formula	space group	case	theory	remark	result	expt.
ScGa15S16	P3m1	-	HSE06+D3	-	formation enthalpy -0.8 eV per atom	-
ZrFeSb	P6₃mc, #186	-	r²SCAN	-	modulus of the Fe atomic spin moment with SO coupling 2.19 μB	-
CsAuSe	Cmcm, #63	-	r²SCAN+rVV10	-	mean atoms-in-molecules (AIM) basin volume for Cs 37.0 Å3; mean atoms-in-molecules (AIM) basin volume for Au 33.1 Å3; mean atoms-in-molecules (AIM) basin volume for Se 34.5 Å3	-
CsGaP₂	P2₁, #4	temperature: 900, bands: hse06, carriers: electrons, doping: 19	r²SCAN's bands fitted to HSE06's (with spin-orbit coupling)	-	HSE06+SOC band gap of the bands used 2.43 eV	-
potassium triiodide (KI₃)	Pnma, #62	(010) facet	r²SCAN	-	surface energy σ 0.1 J/m2	-
amorphous Al₂₁.₄Ti₁₅.₅O₆₃.₁	-	-	r²SCAN+rVV10	a learned potential made the glass	specific heat capacity in the harmonic approximation at 500 K 0.912 J/g·K; specific heat capacity in the harmonic approximation at 600 K 0.955 J/g·K	-
CaLa4Se5	I4/m	-	r²SCAN+rVV10	-	intraband plasma frequency 4.07 eV; rms electron group velocity at EF 5.97 ×10⁵ m/s; bulk resistivity × electron mean free path 18.9 ×10⁻¹⁶ Ω m²; lowest Drude plasma frequency 3.77 eV; ħω_p (max) 4.61 eV; best-axis ρλ 15.1 ×10⁻¹⁶ Ω m²	-
PbBi₂CdO₆	R3, #146	-	r²SCAN	-	electron effective mass in the ab plane 4.7 m_e; electron effective mass along the c axis 1.4 m_e	-
KPb2Cl5	P21/c	-	r²SCANh	it relaxed far from the starting structure	average volume per atom 28 Å³/atom	volume = 27.44 Å³/atom (diffraction)
Hf₂FeCo₃	R-3m, #166	-	r²SCAN	-	magnetic polarization J 0.73 T; spin polarization at the Fermi level -26 %	-
Ce₂Ni₅B₄	C2/m, #12	-	r²SCAN	-	volume dependence of the magnetic moment, ∂ln m/∂ln V 3.35; bulk modulus 143 GPa	-
Fe₃Rh₂Pt	P4/mmm, #123	-	r²SCAN	-	mean atoms-in-molecules (AIM) basin volume for Fe 10.1 Å3; mean atoms-in-molecules (AIM) basin volume for Rh 16.1 Å3; mean atoms-in-molecules (AIM) basin volume for Pt 18.1 Å3	-
CrVS₃	P2₁/m, #11	at T = 300 K	r²SCAN	-	50% thermal conductivity accumulation frequency at 100 nm grain size 93 cm⁻¹; 90% thermal conductivity accumulation frequency at 100 nm grain size 198 cm⁻¹	-
YAu2Zn4	P42/mnm	-	r²SCAN	-	Y 4d contribution to N(EF) in states per eV per Y atom 0.82; Au 5d contribution to N(EF) in states per eV per Au atom 0.050; Zn 3d contribution to N(EF) in states per eV per Zn atom 0.007	-
D024 HfPt₃	P6₃/mmc, #194	electron transport	r²SCAN + SOC	The undoped crystal's own electrons and holes change the coefficient by 10 μV/K or more up to 10²¹ per cm³ at 300 K, up to 10²¹ at 600 K and up to 10²¹ at 900 K, and the second set's often at heavier doping and lower temperature too. Those values hang on the overlap, and on giving electrons and holes the same relaxation time. HSE06 gives these bands no gap	absolute Seebeck coefficient S(T = 600 K) at doping level N = 1e+18 cm⁻³ -10 uV/K; absolute Seebeck coefficient S(T = 600 K) at doping level N = 1e+19 cm⁻³ -10 uV/K; absolute Seebeck coefficient S(T = 600 K) at doping level N = 1e+20 cm⁻³ -11 uV/K; absolute Seebeck coefficient S(T = 600 K) at doping level N = 1e+21 cm⁻³ -14 uV/K	-
HoCu4Al8	I4/mmm	-	r²SCAN	-	Vzz at the Cu nucleus -2.14 ×10²¹ V/m²; EFG asymmetry (Cu) 0.60; magnitude of the Cu quadrupole coupling constant 11.4 MHz; maximum copper nuclear quadrupole resonance (NQR) frequency 6.01 MHz	-
CuGaAl₄Se₈	P-42m, #111	(101) facet, terminated by 2 Se, with 2 Al beneath, from the bulk band edges	r²SCAN	-	VBM depth below vacuum 5.5 eV	-
glaserite-type K₃LuV₂O₈	-	-	HSE06	-	high-frequency dielectric constant ε∞ 3.08; refraction index 1.75; Δn 0.005; sub-gap reflectivity R 0.075; αe 21.8 Å³ per formula unit	-
NiGa₅	I4/mcm, #140	Cu substitutional on Ni (Cu_Ni), site fraction 1/4	PBEsol	doubtful	mean density of states in a window of roughly ±0.4 eV centred on EF 0.239 states/eV per atom	-
Sc₅Ni₂Ru	I4/mcm, #140	-	r²SCAN	-	optical reflectivity R at 450 nm 54 %; optical reflectivity R at 550 nm 51 %; optical reflectivity R at 633 nm 53 %; optical reflectivity R at 650 nm 52 %	-
Ba2LaAs2I	P-3m1	(0001) surface	r²SCAN	-	VBM depth below vacuum 4.6 eV	-
Hf₄Se₇Te	P3m1, #156	P substitutional on Se (P_Se) (site 4 of 7), site fraction 1/21	PET-MAD-S 1.6 (machine-learned potential)	doubtful: it includes the strain energy of another functional's geometry	substitutional energy 2.0 eV	-
Si₂CGe	P-4m2, #115	-1% strain applied along the [100] axis	PBEsol	-	mean density of states in a window of roughly ±0.2 eV centred on EF 0.135 states/eV per atom; strain energy 0.429 meV/atom; axial stress under uniaxial loading (tensile positive) -0.916 GPa	-
TiMo₂TaSi₄	Pmm2, #25	-1.5% strain applied along the [010] axis	r²SCAN	-	average volume per atom 15 Å³/atom	-
NbNi₂Al	P4/mmm, #123	(110) facet, 9.8 Å slab	optB88-vdW	-	E_vac − EF 4.2 eV	-
Ag₂Pt₃HfSe₆	Cm, #8	-	r²SCAN	-	formation enthalpy -0.6 eV per atom	-
C9H3F5O2	P-1	-	r²SCAN+rVV10	-	K0 14 GPa	-
C₅H₁₄Cl₂N₂O₃Pt	P-1, #2	-	r²SCAN+rVV10	-	2p-projected electron count per C site in the occupied bands 2.9; DOS-weighted average of E − E_VBM over occupied C 2p states -5.16 eV; 2p-projected electron count per O site in the occupied bands 4.7; DOS-weighted average of E − E_VBM over occupied O 2p states -4.87 eV; 3p-projected electron count per Cl site in the occupied bands 5.5; DOS-weighted average of E − E_VBM over occupied Cl 3p states -2.43 eV	-
NaNbS2	P63/mmc	-	DD-RSH-CAM with spin-orbit coupling	-	computed difference between the lowest direct and fundamental band gaps (E_dir − Eg) in DD-RSH-CAM 0.59 eV	-
amorphous Zn74In13W13 oxide	-	-	r²SCAN+rVV10	a learned potential made the glass	material density 6.106 g/cc; E 87.715 GPa; avg. CN of cations 4.560; mean bond distance 1.998 Å; ΔEf -1.739 eV per atom	-
CoPd₆Pt	C2/m, #12	-	r²SCAN + SOC	-	μ₀M_spin 0.48 T	-
amorphous TiO2	-	electrons trapped by the film itself	HSE06	this method failed its lab check; a learned potential made the glass; often metastable	std. dev. of the -1/-2 charge transition level (above VBM, over sites) 0.23 eV	-